Computed values

Ba2OBr2 [No. 164] / optB86b-vdW / total magnetic moment per atom 0.00 μ_B/atom
PbSbF5 [Amm2] / PBE0 / total magnetic moment per atom 0.00 μ_B/atom
Cs3LaI4Br2 [No. 81] / r²SCAN / total magnetic moment per atom 0.00 μ_B/atom
LaBiI2Cl [P-3m1] / r²SCAN / total magnetic moment per atom 0.00 μ_B/atom
Mn3SnC [R-3m] / GGA-PBE / total magnetic moment per atom 0.00 μ_B/atom; vs observed: Mn3SnC (cubic antiperovskite, Pm-3m): saturation moment per atom = 0.234 μB (powder, 5 K, SQUID magnetization)
Mn5Co3Sb4 [P-43m] / r²SCAN / total magnetic moment per atom 1.69 μ_B/atom
Pr2Rh2Cd [No. 127] / r2SCAN+rVV10 (remark: 4f moments left out) / total magnetic moment per atom 0.00 μ_B/atom
Cs4Co3FeO8 [No. 8] / r2SCAN+U / total magnetic moment per atom 0.00 μ_B/atom
MgFe3Se4 [No. 115], ferromagnetic (110) sheets with alternating magnetization / DFT-LDA / total magnetic moment per atom 0.00 μ_B/atom
KAgMg2F6 [No. 123] / r²SCAN / total magnetic moment per atom 0.00 μ_B/atom
HfVN2 [No. 123] / r²SCAN (remark: doubtful) / total magnetic moment per atom 0.51 μ_B/atom
ScAl2 [No. 194] / GGA-PBE / total magnetic moment per atom 0.00 μ_B/atom
In2ZrI6 [No. 14] / r²SCAN / total magnetic moment per atom 0.00 μ_B/atom
Cs2Se [No. 164] / rev-vdW-DF2 / total magnetic moment per atom 0.00 μ_B/atom
LiGaSn [No. 187] / r²SCAN / total magnetic moment per atom 0.00 μ_B/atom
Rb2CaSnPo4 [No. 121] / r2SCAN+rVV10 / total magnetic moment per atom 0.00 μ_B/atom
Na2RuOsO6 [No. 14] / r²SCAN / total magnetic moment per atom 0.00 μ_B/atom
Ra2SrBi2 [No. 164] / r2SCAN+rVV10 / total magnetic moment per atom 0.00 μ_B/atom
SrS3 [No. 113] / HSE06+D3 / total magnetic moment per atom 0.00 μ_B/atom
Ag2Se [No. 194] / r2SCAN+rVV10 / total magnetic moment per atom 0.00 μ_B/atom
Rb3VF5 [No. 193] / r2SCAN+U / total magnetic moment per atom 0.00 μ_B/atom
Tl2HfF6 [No. 225] / r²SCAN / total magnetic moment per atom 0.00 μ_B/atom
Ba2MnO3 [C2/c] / r²SCAN / total magnetic moment per atom 0.00 μ_B/atom
Li8Al [No. 164] / GGA-PBE / total magnetic moment per atom 0.00 μ_B/atom